First-principles data

In4GaP2Sb3 [R3m] was studied in DFT (LDA), where its volume per atom equals 28.9 A^3/atom.

Within r²SCAN+rVV10, KCsPo2 [P-6m2] is found to have a volume per atom of 50.9 A^3/atom.

Within DFT-HSE06, cristobalite-type germanium(IV) oxide [P4_12_12] (+1.5% uniaxial deformation along [100]) is found to have a volume per atom of 15.8 A^3/atom. In experiments on unstrained GeO2 (P42/mnm), the volume is 9.21 Å³/atom (diffraction).

Within DFT-r2SCAN, Ru2VB [P2_1/m] is found to have a volume per atom of 11.3 A^3/atom.

Within DFT-r2SCAN, AlInLi2SeS3 [P1] is found to have a volume per atom of 22.1 A^3/atom.

Ba2ScO4 [I4/mmm] was studied in DFT-r2SCAN, where its volume per atom equals 16.6 A^3/atom.

Within PET-OMat-S (machine-learned potential), Co4TiGe3 [I4/mmm] (biaxially strained by -2.4% in the (001) plane) is found to have a volume per atom of 12.4 A^3/atom.

Y2CaSi2S8 [Cc] was studied in DFT-r2SCAN, where its volume per atom equals 22.4 A^3/atom.